Q: What does r2SCAN+U+rVV10 give for the (311) surface of CoGa2O4 (Fd-3m) (remark: may be polar)?
A: The γ_surf is 1.83 J m-2.

Q: What does r2SCAN+U give for CdWSbO6 (#102)?
A: The formation energy relative to the convex hull is 96 meV/atom and the volumetric mass density is 7.79 g/cc.

Task: estimate the r2SCAN+rVV10 with HSE06 band edges result for R-3m Bi2Te2S(0001) on P21/c TaON(100).
Answer: E_v(film) - E_v(substrate) 2.19 eV and E_c(film) - E_c(substrate) -0.655 eV

Task: estimate the r2SCAN result for KAu3In4 (#123).
Answer: volume 25.1 Å3/atom

Q: What does r2SCAN give for ScNiPdZn (#216)?
A: The real part of the relative permittivity at 633 nm is -4.5 and the optical dielectric constant (imaginary part, 633 nm) is 11.

Q: What does r2SCAN+rVV10 give for Pnma Na2S5(011) on P21/c Bi2O3(010)?
A: The W_sep is 0.32 J m-2, the closest atomic contact across the interface is 2.21 Å and the interfacial dipole is 0.19 eV.

Q: What does BEEF-vdW give for ZrMoSi6 (#123)?
A: The formation energy is 0.06 eV atom⁻¹.

Task: estimate the r2SCAN+rVV10 result for LaAuSnTe3 (#63).
Answer: energy separation ΔE to the next valence band 0.13 eV

Q: What does r2SCAN give for CdTiO3 (Pmc21)?
A: The volume is 11.0 Å3/atom.
As measured, CdTiO3 (Pna21) has a volume of 11.03 Å³/atom (diffraction).

Task: estimate the r2SCAN+U result for KFeAlF6 (#15).
Answer: average Bader volume of K 20.4 Å3, average Bader volume of Fe 10.3 Å3, average Bader volume of Al 3.0 Å3 and average Bader volume of F 15.6 Å3

Task: estimate the r2SCAN+U result for Ba2LaUO6 (R-3).
Answer: formation energy relative to the convex hull 0.0 meV/atom and volumetric mass density 7.03 g/cc

Q: What does HSE06 give for the (100) facet of InTeI (#14) (I-terminated, with Te beneath, from the bulk band edges)?
A: The conduction band minimum below the vacuum level is 4.09 eV.

Task: estimate the r2SCAN+rVV10 result for Ag2PbHgBr6 (#146).
Answer: centre of gravity of the occupied Hg 5d states with respect to the top of the valence band -6.43 eV, Br 4p electron count per atom (filled states) 5.5 and centre of gravity of the occupied Br 4p states with respect to the top of the valence band -2.53 eV

Task: estimate the r2SCAN+rVV10 with HSE06 band edges result for 1T-zirconium(IV) sulfide.
Answer: n-type doping limit (E_CBM − E_F) -0.73 eV

Task: estimate the r2SCAN result for the (10-10) facet of potassium scandium double molybdate (#164) (terminated by O (out of MoO2), with MoO (out of MoO2) and 2 O beneath).
Answer: occupied surface-state level above the bulk VBM 0.98 eV and scalar surface stress ½ Tr f (positive if tensile) 0.2 N/m

Task: estimate the HSE06 result for SrHgF4 (P4/nmm) (2 + 2 superlattice).
Answer: formation energy -2.79 eV atom⁻¹